Measured properties

| composition | cell volume V [Å³], measured |
|---|---|
| MnF2 (MnF2 V, fluorite, Fm-3m, Z = 4, 1123 K, at 1 bar) | 152.7 |
| Cu2HgSnS4 (velikite, stannite type, I-42m, Z = 2) | 336.6 |
| GdGa2 (AlB2 type, P6/mmm, 3 atoms per cell, X-ray diffraction) | 63.89 |
| RbMgCO3F (P-62m, 21 atoms per cell, 293 K, diffraction) | 277.4 |
| Na4(BeAlSi4O12)Cl (tugtupite, I-4, 46 atoms per cell) | 662.4 |
| Ni5P4 (Ni5P4 type, P63mc, 36 atoms per cell, annealed at 550 C, with Ni2P, X-ray diffraction) | 438.9 |
| LiTaO3 (R3c, hexagonal axes, 30 atoms per cell, single crystal) | 315.1 |
| HgSe (cubic, F-43m, 8 atoms per cell) | 225.9 |
| CuH12C6N2O8 (P-1, 29 atoms per cell, 100 K, diffraction) | 265 |
| Fe2BP3O12 (P63/m, Z = 2, 293 K, diffraction) | 414.6 |
| KY3F10 (Fm-3m, Z = 8, 293 K, diffraction) | 1542 |
| Pb5(AsO3)3Cl (finnemanite, P63/m, 36 atoms per cell, single crystal, X-ray rotation method) | 633.4 |
| Fe7Sb10Br8O18 (P-1, 43 atoms per cell, 293 K, diffraction) | 813 |
| TeO2 (P43212, 12 atoms per cell, powder X-ray diffraction) | 176.2 |
| C12H14Cl4N2O2U (P-1, 35 atoms per cell, 298 K, diffraction) | 438.1 |
| MgSe (rock-salt, Fm-3m, 8 atoms per cell) | 162.1 |
| Li2HIO (Pnma, 20 atoms per cell, diffraction) | 382.4 |
| MgB2 (P6/mmm, Z = 1, X-ray diffraction) | 29.07 |
| YNi2B2C (I4/mmm, 12 atoms per cell, 300 K) | 131.2 |
| MnH6O3F3 (P21/c, Z = 4, 293 K, diffraction) | 510.8 |
| Be2Nb3 (P4/mbm, Z = 2) | 142 |
| Te (trigonal chain structure, P3121, 3 atoms per cell, x-ray diffraction) | 101.7 |
| SrSO4 (Pnma, 24 atoms per cell, diffraction) | 306.8 |
| Cd (hcp, P63/mmc, 2 atoms per cell, polycrystal, 298 K, powder x-ray diffraction) | 43.16 |
| SrV10O15 (Cmce, Z = 4, diffraction) | 1070 |
| EuMg2Bi2 (P-3m1, 5 atoms per cell, single crystal, single-crystal X-ray diffraction at 200 K) | 154.6 |
| RbBi2 (cubic MgCu2-type Laves phase, Fd-3m, 24 atoms per cell, time-of-flight neutron powder diffraction) | 880.9 |
| Nb2FeO6 (Pbcn, Z = 4, diffraction) | 411.4 |
| C6H14O6NCl (P21, Z = 2, 295 K, diffraction) | 528.8 |
| SrTa2Bi2O9 (Cmc21, Z = 4, diffraction) | 763.6 |
| NdNi2B2C (I4/mmm, 12 atoms per cell, diffraction) | 137.2 |
| Ti6O11 (C2/m, Z = 2, diffraction) | 390.2 |